DFT results

r2SCAN and r2SCAN+rVV10 predicts that Cu3TaTe3S (R3m) has a no of 2.904 and a refractive index for polarisation parallel to the c-axis of 2.767.
r²SCAN gives Ga2SiS (I-42d, #122) a no of 3.154 and a refractive index for polarisation parallel to the c-axis of 3.279.
r²SCAN predicts that CuAlSnSe4 (I-4, #82) has a no of 2.842 and a refractive index for polarisation parallel to the c-axis of 2.928.
r²SCAN predicts that BaCuAsS4 (I-4, #82) has a no of 2.586 and a refractive index for polarisation parallel to the c-axis of 2.401.
r²SCAN predicts that Cu4ZrTe4 (I-42m) has a no of 3.202 and a refractive index for polarisation parallel to the c-axis of 3.249.
r²SCAN gives AuScS2 (R3m, #160) a no of 3.017 and a refractive index for polarisation parallel to the c-axis of 3.384.
r2SCAN and r2SCAN+rVV10 predicts that TlSmP2Se6 (P2_1, #4) has a refractive index nb (E ∥ b) of 2.711, a refractive index for light polarized at θ = 59° from z and φ = 180° from x of 2.723 and a refractive index for light polarized at θ = 31° from z and φ = 0° from x of 2.762.
r2SCAN and r2SCAN+rVV10 gives MgGaAlTe3Se (P1) a refractive index for light polarized at θ = 74° from z and φ = −97° from x of 2.555, a refractive index for light polarized at θ = 72° from z and φ = −2° from x of 2.580 and a refractive index for light polarized at θ = 24° from z and φ = 133° from x of 2.642.
r²SCAN predicts that Nb2FePdSn2 (I-42d, #122) has a no of 4.963 and a refractive index for polarisation parallel to the c-axis of 4.931.
r2SCAN and r2SCAN+U predicts that K2NiF4-type SrLaCoO4 (I4mm, #107) has a no of 2.501 and a refractive index for polarisation parallel to the c-axis of 2.415.
r²SCAN predicts that Ti2NiRuSb2 (I-42d, #122) has a no of 4.435 and a refractive index for polarisation parallel to the c-axis of 4.454.
r²SCAN gives SrTa2V2O11 (Cm, #8) a refractive index for light polarized at θ = 1° from z and φ = 180° from x of 1.951, a refractive index for light polarized at θ = 89° from z and φ = 0° from x of 2.087 and a refractive index nb (E ∥ b) of 2.090.
r²SCAN predicts that GaSnIrS2 (Cm, #8) has a refractive index for polarisation parallel to the c-axis of 3.274, a refractive index for light polarized at θ = 70° from z and φ = 0° from x of 3.353 and a refractive index nb (E ∥ b) of 3.529.
r²SCAN gives Hf2ZrGeO8 (I-42m, #121) a no of 2.171 and a refractive index for polarisation parallel to the c-axis of 2.099.
r²SCAN predicts that BaCu2ZrS4 (I222, #23) has a refractive index na (E ∥ a) of 2.584, a refractive index nb (E ∥ b) of 2.419 and a refractive index for polarisation parallel to the c-axis of 2.483.
r²SCAN predicts that AgCd2AlS4 (I-42m, #121) has a no of 2.325 and a refractive index for polarisation parallel to the c-axis of 2.286.
r²SCAN gives ZrSnGe2O7 (C2, #5) a refractive index for light polarized at θ = 5° from z and φ = 180° from x of 2.001, a refractive index nb (E ∥ b) of 2.044 and a refractive index for light polarized at θ = 85° from z and φ = 0° from x of 2.107.
r²SCAN gives BaAg2HfSe4 (I222) a refractive index na (E ∥ a) of 2.663, a refractive index nb (E ∥ b) of 2.625 and a refractive index for polarisation parallel to the c-axis of 2.551.
r²SCAN gives melilite-type Pr2Be2GeO7 a no of 1.921 and a refractive index for polarisation parallel to the c-axis of 1.875.
r2SCAN and r2SCAN+rVV10 gives Au2O(SeO3)2 (Pba2, #32) a refractive index na (E ∥ a) of 2.380, a refractive index nb (E ∥ b) of 2.441 and a refractive index for polarisation parallel to the c-axis of 1.907.
r²SCAN gives AgAlGeSe4 (I-4, #82) a no of 2.558 and a refractive index for polarisation parallel to the c-axis of 2.591.
r²SCAN predicts that YInS3 (Ama2, #40) has a refractive index na (E ∥ a) of 2.334, a refractive index nb (E ∥ b) of 2.059 and a refractive index for polarisation parallel to the c-axis of 2.351.
r²SCAN gives Zn2AuGaTe4 (I-42m, #121) a no of 3.235 and a refractive index for polarisation parallel to the c-axis of 3.189.
r²SCAN gives chalcopyrite copper aluminum diselenide (I-42d, #122) a no of 2.643 and a refractive index for polarisation parallel to the c-axis of 2.630. In the lab, it shows a refractive index of 2.4969 (at 1500 nm, in the basal plane) and a refractive index of 2.6489 (at 600 nm, along c).
r²SCAN predicts that Li2SO4·H2O (P21) has a refractive index for light polarized at θ = 59° from z and φ = 0° from x of 1.465, a refractive index for light polarized at θ = 31° from z and φ = 180° from x of 1.482 and a refractive index nb (E ∥ b) of 1.496. In experiments on Li2SO4·H2O (P21), the refractive index is 1.488 (at 589 nm, greatest principal value, sodium D line).
r²SCAN predicts that La3MgAlS7 (P6_3, #173) has a no of 2.461 and a refractive index for polarisation parallel to the c-axis of 2.425.
r²SCAN gives ordered GeSe0.5S0.5 (R3m, #160) a no of 3.009 and a refractive index for polarisation parallel to the c-axis of 2.637.
r²SCAN predicts that CaLaPTe (R3m) has a no of 2.927 and a refractive index for polarisation parallel to the c-axis of 2.803.
r²SCAN gives GaAsO4 (gallium arsenate) (C222_1, #20) a refractive index na (E ∥ a) of 1.661, a refractive index nb (E ∥ b) of 1.660 and a refractive index for polarisation parallel to the c-axis of 1.655.